Simulation summary

## PdAl (R-3)
r2SCAN results
density: 7.73 g/cm³
energy above competing phases: 6 meV/atom
cohesive energy: 4.77 eV/atom
states at Fermi level: 0.21 per eV per atom
expt.: density 7.75 g/cm³ (rhombohedral, 298 K, X-ray density, X-ray diffraction)

## GeSb$_{4}$Te$_{4}$ (#164)
r2SCAN+rVV10 results
volume: 30.9 Å³ per atom

## hexagonal La$_{2}$O$_{2}$S, (0001) in-plane biaxial strain of +1.5%
PBEsol results
lattice constant a: 4.076 Å
lattice constant c: 6.781 Å
density: 5.819 g/cm³
mean distance to the nearest neighbour: 2.499 Å
shortest distance from La to its first shell of neighbours: 2.368 Å
longest distance from La to its first shell of neighbours: 2.433 Å
expt.: unstrained La2O2S (P-3m1): density 5.87 g/cm³ (293 K); unstrained La2O2S (P-3m1): a = 4.049, c = 6.939 Å (single crystal)

## CaBe$_{2}$P$_{2}$ (#164)
r2SCAN results
density: 2.49 g/cm³
energy above competing phases: -121 meV/atom
cohesive energy: 4.16 eV/atom

## Sr$_{2}$Pd$_{2}$Ag (#71)
r2SCAN results
net magnetic moment: 0.00 μB per atom

## TiAl3-type TaPd$_{3}$
r2SCAN, for the best-conducting or the mean polarisation results
photon energy at which transitions between bands give an ε2 of 1 for the best-conducting or the mean polarisation: 0.49 eV

## Li$_{2}$Sc$_{2}$P$_{3}$ (#166)
a learned potential, which relaxed it where DFT didn't results
volume, as a learned potential alone relaxes it: 17.33 Å³ per atom
formation energy, as a learned potential alone relaxes it: -1.132 eV per atom
energy above rivals, as a learned potential alone relaxes it: 120 meV per atom

## Pd$_{6}$In$_{2}$B (#164)
r2SCAN results
net magnetic moment: 0.00 μB per atom

## CsTl$_{2}$F$_{3}$ (#139)
r2SCAN+rVV10 results
theoretical band gap: 3.17 eV

## ScAuGe (#186), at 10 GPa
PBEsol results
remark: doubtful
density of states within about 0.2 eV of the Fermi level: 0.200 states/eV per atom
resistivity times mean free path, ρλ (mean over directions): 52.76 10⁻¹⁶ Ω m²
resistivity times mean free path, ρλ (along c): 48.49 10⁻¹⁶ Ω m²

## Ga-doped Ge (10^20.11 cm⁻³) grown at 720 °C
Our DFT code (r2SCAN) results
log10 of the holes per cm³: 20.11

## SrCrSi$_{2}$O$_{6}$ (#15)
r2SCAN results
density: 4.02 g/cm³
energy above competing phases: 75 meV/atom
cohesive energy: 6.04 eV/atom

## CeCuPb (#186)
r2SCAN results
formation energy: -0.48 eV per atom

## CaNiAs (#187)
r2SCAN results
width of the clear window above the lowest plasmon: 0.00 eV
width of the hyperbolic range of photon energy: 0.58 eV
chroma C*: 8
lightness L*: 71
redness a*: 8
yellowness b*: 1

## chalcopyrite CuInSe$_{2}$ (#122)
HSE06 results
theoretical band gap: 0.67 eV
expt.: band gap 1.0 eV (chalcopyrite, 298 K)

## SrTiGeO$_{5}$ (#9)
r2SCAN results
net magnetic moment: 0.00 μB per atom

## TiNb$_{2}$Ru$_{3}$ (#123)
LDA results
density of states within about 0.2 eV of the Fermi level: 0.992 states/eV per atom

## Li$_{7}$AsF$_{4}$ (#139)
HSE06 results
theoretical least direct gap: 2.85 eV

## LiScSe$_{2}$ (#166)
an optimally tuned hybrid with spin-orbit coupling results
theoretical band gap: 2.27 eV

## 10 µm of 4H-BN, doped to 2e15 cm⁻³
VASP (PBE) results
remark: an upper limit
log10 of the tunnelling current at breakdown: -20 A/cm²

## NiAl$_{2}$SiO$_{6}$ (#146)
r2SCAN+U results
formation energy: -2.81 eV per atom

## BaSn$_{2}$As$_{2}$ (#164)
r2SCAN results
net magnetic moment: 0.00 μB per atom

## KBa$_{4}$Mg$_{2}$Al$_{3}$Bi (#187)
r2SCAN results
net magnetic moment: 0.00 μB per atom

## Sr2CrRuO6 (R-3)
HSE06 results
largest atomic moment: 2.34 μB
magnetisation: 0.00 T

## Al$_{4}$SbAs$_{3}$ (#215)
PBEsol results
hole mass (harmonic mean over directions): 0.196 m_e
shear modulus (Hill average): 35.93 GPa
Young's modulus (Hill average): 91.34 GPa
highest zone-centre vibration of the computed cell: 381.7 cm⁻¹
energy of mixing from AlAs and AlSb in the F-43m structure: 27.30 meV/atom
Poisson's ratio (Hill average): 0.271

## CuAl$_{2}$S$_{4}$, freestanding sheet, bilayer, parallel stacking, S over S
PBE+D3(BJ) results
density of states within about 0.2 eV of the Fermi level: 0.298 states/eV per atom
binding energy of the two layers: 0.542 J/m²

## Cd2SbBF4 (P212121)
r2SCAN+rVV10 with independent particles and HSE06's gap, where absorption reaches 1 per μm results
remark: by direct transitions alone, 0.15 eV above the indirect gap
photon energy at which absorption reaches 1 per μm: 2.75 eV

## KGaO2 (I-42d)
HSE06 results
theoretical least direct gap: 4.85 eV

## CaMg2As2 (P-3m1), +0.75% biaxial strain in the (0001) plane
LDA results
theoretical band gap: 1.11 eV

## Hf$_{2}$BTe (#194)
r2SCAN results
share of sunlight that a flat surface absorbs: 55 %
plasmonic quality −ε1/ε2 at 633 nm: 0.00
reflectance at 633 nm: 48 %
transmittance of daylight through a film 10 nm thick: 41 %

## AsIO$_{2}$F$_{4}$ (#5)
r2SCAN+D4 results
net magnetic moment: 0.00 μB per atom

## KAcSn$_{2}$O$_{6}$ (#123)
r2SCAN+rVV10 results
density: 7.34 g/cm³
energy above competing phases: -51 meV/atom
cohesive energy: 5.35 eV/atom